Calculated properties

Fe2PdS4 (Imma) by HSE06+D3 => calculated electronic band gap 0.0 eV
2H-aluminum nitride, B<sub>Al</sub>-Be<sub>Al</sub> complex by PBE0 => binding energy of the complex (B<sub>Al</sub>[0] + Be<sub>Al</sub>[0] -> (B<sub>Al</sub>-Be<sub>Al</sub>)[0], energy cost of separating the pair) 0.50 eV, binding energy of the complex (B<sub>Al</sub>[0] + Be<sub>Al</sub>[-1] -> (B<sub>Al</sub>-Be<sub>Al</sub>)[-1], energy cost of separating the pair) 0.00 eV
BaAsF (C2/m) by r²SCAN+rVV10 => As NQCC (absolute value) 196 MHz, highest ν<sub>NQR</sub>(As) 98.6 MHz, EFG tensor eigenvalue V<sub>zz</sub> for F -1.33 ×10²¹ V/m², η of the EFG at F 0.03
Cs2LiAlAs2 (Ibam) by r²SCAN+rVV10 => modulus of elasticity in shear 17 GPa, modulus of elasticity 41 GPa
La<sub>3</sub>Ni<sub>4</sub>Si<sub>4</sub> (Immm), (010) facet, outermost layer La<sub>3</sub>Ni<sub>4</sub>Si<sub>4</sub>, subsurface La<sub>3</sub>Ni<sub>4</sub>Si<sub>4</sub> by r²SCAN => direction-averaged surface stress (tensile positive) 1.3 N/m
CaZnPb (P6<sub>3</sub>mc) by r²SCAN (remark: metallic, and in good metals electrons carry most of the heat) => K/G 1.33, compressional wave velocity 3.65 km/s, sound velocity v<sub>T</sub> (shear mode) 2.24 km/s, v<sub>m</sub> 2.47 km/s, θ<sub>D</sub> 252 K, lower limit of lattice thermal conductivity 0.53 W/mK
Ni3Ag (Pm-3m), on the lattice of Ni3In by rVV10 (remark: without LO-TO splitting) => highest optical phonon frequency at Γ 229 cm⁻¹
Pa<sub>2</sub>Ti<sub>2</sub>Sn<sub>4</sub>O<sub>13</sub> (P1) by r²SCAN => bulk elastic modulus 82 GPa
In<sub>3</sub>AsS<sub>2</sub> (Immm) by r²SCAN+rVV10 => ρ<sub>calc</sub> 6.05 g/cm³, ΔE vs. competing phases 80 meV atom⁻¹, cohesive energy (E<sub>coh</sub>) 3.37 eV/atom, total DOS at the Fermi energy 0.25 per eV per atom
Ra2MgAs2 (Ibam) by r²SCAN+rVV10 => valence-band separation E<sub>v1</sub> − E<sub>v2</sub> 0.15 eV
PbTaSe<sub>2</sub> (P-6m2) by r²SCAN => closest Ta–Se contact distance 2.59 Å, closest Pb–Se contact distance 3.06 Å
Rb<sub>4</sub>ClF<sub>3</sub> (Cmmm) by r²SCAN+rVV10 => density of states effective mass for electrons 0.47 m0, CB effective density of states at 300 K 8e+18 cm^-3, splitting between the lowest and second-lowest conduction bands 1.21 eV, hole eff. mass 4.1 m0, hole DOS mass m<sub>dh</sub> 7.3 m0, N<sub>v</sub> at 300 K 4.9e+20 cm^-3
YSc<sub>4</sub>AlN<sub>6</sub> (P3m1) by PBEsol => lowest zone-center optical phonon frequency (negative if imaginary) 94.42 cm⁻¹
Dy2O3 (P-3m1), C on O's site, site 1a at 0 0 0 by r²SCAN with HSE06 band edges (remark: further charges may be stable) => zero-phonon line for electron capture in charge state 0 2.99 eV, Franck–Condon relaxation energy on electron trapping by the 0 charge state 0.79 eV, ⟨ħω⟩ (e⁻ capture, initial q = 0) 49 meV, S (Huang–Rhys, lower bound) for e⁻ capture at q = 0 16.0, classical energy barrier to non-radiative electron capture by the defect in charge state 0 1.54 eV, emission peak energy for radiative electron capture in charge state 0 2.21 eV
La3CuO2Se3 (Pnma) by r²SCAN shifted to the HSE06 gap => calculated offset of the absorption onset above the band gap 0.39 eV, direct optical absorption onset E<sub>onset</sub> at 10 μm⁻¹ 2.95 eV, 589 nm absorption coefficient due to k-conserving transitions 4.1 per μm, theoretical maximum power conversion efficiency of a 0.5 μm thick solar cell from direct absorption 20.6 %
Ag<sub>2</sub>Al<sub>5</sub> (R-3m) by r²SCAN => orbital-resolved DOS at E<sub>F</sub> for Ag 4d (eV⁻¹ per Ag atom) 0.065, orbital-resolved DOS at E<sub>F</sub> for Al 3p (eV⁻¹ per Al atom) 0.26
Ga4N2PAs (I-42m) by HSE06 => calculated electronic band gap 0.0 eV
defect chalcopyrite zinc aluminum selenide by r²SCAN+rVV10 => atomic volume 24 A^3/atom; vs experiment: volume = 23.58 Å³/atom (diffraction)
TiIrSi (Pnma) by BEEF-vdW (remark: doubtful: it includes the strain energy of another functional's geometry) => E<sub>form</sub> -1.0 eV/atom
Sr<sub>5</sub>Ga<sub>2</sub>Bi<sub>6</sub> (Pbam) by r²SCAN+rVV10 => atomic volume 34 A^3/atom
Sc<sub>2</sub>Pt<sub>2</sub>Ga<sub>3</sub>Ge (Cm) by r²SCAN => unscreened Drude ħω_p 3.65 eV, smallest principal Drude plasma energy ħω_p 2.72 eV, lowest plasmon excitation energy 15.63 eV, solar absorptance at zero transmittance 46 %, visible transmittance T<sub>vis</sub> at a film thickness of 10 nm 21 %, bandwidth of hyperbolic dispersion 0.00 eV
K<sub>8</sub>TiP<sub>4</sub> (Fd-3m) by r²SCAN+rVV10 => calculated electronic band gap 0.8 eV
CrVMoO7 (P-1), Mo and V on each other's sites, charge: 0 by r²SCAN+U => antisite pair formation energy (nearby sites) 0.60 eV
YTeO<sub>3</sub>(NO<sub>3</sub>) (Cmce), free holes by HSE06 + spin-orbit coupling => Seebeck coefficient S at T = 300 K and doping concentration 1e+18 cm⁻³ 624 uV/K, Seebeck coefficient S at T = 300 K and doping concentration 1e+19 cm⁻³ 426 uV/K, Seebeck coefficient S at T = 300 K and doping concentration 1e+20 cm⁻³ 235 uV/K